| Compound | Space group | Case | measured | Functional | Remark | Result |
|---|---|---|---|---|---|---|
| K2Os3WO12 | Cm, monoclinic | - | - | r²SCAN shifted to the HSE06 gap | - | calculated onset energy in excess of the band gap Eg 0.15 eV; optical absorption edge at 10 μm⁻¹ (direct transitions only) 0.83 eV; 589 nm absorption coefficient due to k-conserving transitions 37 per μm; ideal PCE at 0.5 μm absorber thickness (direct transitions only) 19.6 % |
| LiPd4Be3 | Im-3m | - | - | r2SCAN | - | ΔHf -0.58 eV/atom |
| RbH3P2O6 | P-1, triclinic | - | - | r2SCAN | - | E_above_hull 42 meV atom⁻¹; cohesive energy Ec 4.43 eV/atom; density 2.57 g/cc |
| Sc5Hf3N8 | R-3m, rhombohedral | - | - | r2SCAN | - | volume per atom 11.4 Å³/atom |
| antiperovskite Mg3AsN | - | - | - | HSE06 | - | high-frequency dielectric constant ε∞ 8.61; refractive index 2.93; birefringence Δn 0.000; below-gap reflectance 0.242; electronic contribution to the polarizability 12.7 Å³ per formula unit |
| Sc6C2Se3S | C2/m, monoclinic | - | - | r2SCAN | - | real part of the dielectric function at 633 nm 9.8; imaginary part of the relative permittivity at 633 nm 3.6 |
| Sr2B2O5 (distrontium diborate) | P21/c, monoclinic | - | - | r2SCAN | - | RMS atomic displacement (Sr, a axis, 298 K) 0.085 Å; b-axis RMS displacement of Sr at 298 K 0.087 Å; root-mean-square displacement of strontium along the c axis at 298 K 0.091 Å; RMS atomic displacement (B, a axis, 298 K) 0.091 Å; b-axis RMS displacement of B at 298 K 0.081 Å; root-mean-square displacement of boron along the c axis at 298 K 0.087 Å |
| Ba3Ga10GeO20 | C2/m | - | - | r2SCAN | - | E_above_hull 0.0 meV atom⁻¹; cohesive energy Ec 5.12 eV/atom; density 5.51 g/cc |
| TaGe2 (tantalum digermanide) | P6222, hexagonal | - | volume 15.79 Å³/atom (diffraction) | MACE-MPA-0 (machine-learned potential) | - | volume per atom 16.2 Å³/atom |
| LaSc3Al4 | Pmma, orthorhombic | - | - | r2SCAN | - | Al–Al nearest-neighbor distance 2.87 Å; closest Sc–Al contact distance 2.95 Å; closest La–Al contact distance 3.19 Å |
| Pd2HfSe2S4 | P-3m1, trigonal | - | - | r²SCAN+rVV10 | - | total magnetic moment per atom 0.00 μB/atom |
| rock-salt strontium monoselenide | - | point defect V_Se, in the growth that favours it most | - | r²SCAN+rVV10 with HSE06 band edges | further charges may be stable | formation energy (EF = Eg/2) -0.53 eV |
| La3OsSi2 | Pnma, orthorhombic | - | - | r2SCAN | - | r2SCAN superconducting gap anisotropy on the Fermi surface 34 %; clean-limit coherence length (r2SCAN) 10 nm; intrinsic London penetration depth calculated with r²SCAN 141 nm; electron–phonon coupling constant times mean square phonon energy in r2SCAN 286 meV²; ω_log (r2SCAN) 10.4 meV |
| CsGdS2 | R-3m, rhombohedral | at 300 K | - | r²SCAN+rVV10 | - | 50% quantile of the κL-weighted phonon frequency distribution 49 cm^-1; 90% quantile of the κL-weighted phonon frequency distribution 106 cm^-1 |
| NbCu4 | I4/m | - | - | r2SCAN | - | minimum optical phonon frequency ω_min at the Γ point (imaginary modes negative) 131.3 cm^-1 |
| SnSiP3 | Pnma, orthorhombic | - | - | r2SCAN | - | ⟨ε2^inter⟩ (800–2500 nm) 7.8 |
| Ba4La3F17 | P1, triclinic | point defect H_i | - | r²SCAN with HSE06 band edges | further charges may be stable | transition level ε(+/−) measured from the VBM 4.72 eV; transition level ε(+/−) measured down from the CBM 3.56 eV |
| CaMgTe2 | R-3m, rhombohedral | valence-band holes | - | HSE06 with spin–orbit coupling | - | Seebeck coefficient S at T = 900 K and doping concentration 1e+18 cm⁻³ 625 μV K⁻¹; Seebeck coefficient S at T = 900 K and doping concentration 1e+19 cm⁻³ 427 μV K⁻¹; Seebeck coefficient S at T = 900 K and doping concentration 1e+20 cm⁻³ 237 μV K⁻¹; Seebeck coefficient S at T = 900 K and doping concentration 1e+21 cm⁻³ 84 μV K⁻¹ |
| Ta3Rh2Pt3 | Immm, orthorhombic | - | - | r2SCAN | - | Fermi-level DOS including spin-orbit effects 0.62 per eV per atom; binding energy per atom relative to free atoms (SOC included) 6.72 eV/atom |
| Ta5N6 | P63/mcm, hexagonal | - | - | r2SCAN | - | average phonon frequency of the Ta atoms 161 cm^-1; average phonon frequency of the N atoms 558 cm^-1 |
| C10H18CdN4O8 | C2/m, monoclinic | - | - | r²SCAN+rVV10 | - | elastic stiffness constant C46 -0.2 GPa |
| C20H22N2NiO10S2 | P-1, triclinic | - | - | r²SCAN+rVV10 | - | volume per atom 9.7 Å³/atom |
| RuCu | P4mm | - | - | LDA | - | DOS within ~0.2 eV of EF 0.949 states/eV per atom |
| YMgInSn | Pmmm, orthorhombic | - | - | r2SCAN | - | imaginary dielectric function ε2 (interband only) at 3 eV 11; imaginary dielectric function ε2 (interband only) at 5 eV 8.4 |
| CrMn2B4 | Immm, orthorhombic | - | - | r2SCAN | - | imaginary dielectric function ε2 (interband only) at 3 eV 14; imaginary dielectric function ε2 (interband only) at 5 eV 9.0 |
| HfSnSe4 | P-1, triclinic | P-1 order with 58% unlike pairs | - | rVV10 | - | volume per atom 27.2 Å³/atom |
| Tl4PbBr6 | R-3c | - | - | r²SCAN+rVV10 | - | electric field gradient (EFG) Vzz at lead nuclei -0.95 ×10²¹ V/m²; electric field gradient asymmetry η at the lead nucleus 0.00; electric field gradient (EFG) Vzz at bromine nuclei 8.10 ×10²¹ V/m²; electric field gradient asymmetry η at the bromine nucleus 0.49; magnitude of CQ(Br) 60.5 MHz; highest ν_NQR(Br) 31.4 MHz |
| Bi3ScS6 | R-3, rhombohedral | at 300 K | - | r²SCAN+rVV10 | - | lattice thermal conductivity along the a axis 1.4 W/mK; κL along b 1.4 W/mK; lattice part of the thermal conductivity along c 1.2 W/mK |
| Cs2PbMgBr6 | Fm-3m, cubic | - | - | r²SCAN+rVV10 | - | conduction-band density-of-states effective mass 0.95 mₑ; conduction band effective density of states Nc at 300 K 2.3e+19 cm⁻³; ΔE to next CB 1.43 eV; hole effective mass mh* 1.5 mₑ; m*_DOS,h 6.2 mₑ; valence band effective density of states Nv at 300 K 3.9e+20 cm⁻³ |
| Sc5Se6 | C2/m, monoclinic | - | - | r2SCAN | - | clean-limit coherence length (r2SCAN) 2007 nm; intrinsic London penetration depth calculated with r²SCAN 59 nm; electron–phonon coupling constant times mean square phonon energy in r2SCAN 169 meV²; ω_log (r2SCAN) 18.8 meV |
| Mg3GeO5 | Cmcm | - | - | r2SCAN | - | calculated direct gap Eg^dir 3.13 eV |
| SOCl2 (sulfurous oxychloride) | P21/c, monoclinic | at 4 GPa | - | HSE06+D3 | doubtful | directional harmonic mean hole mass ⟨1/mh*⟩⁻¹ 3.476 mₑ |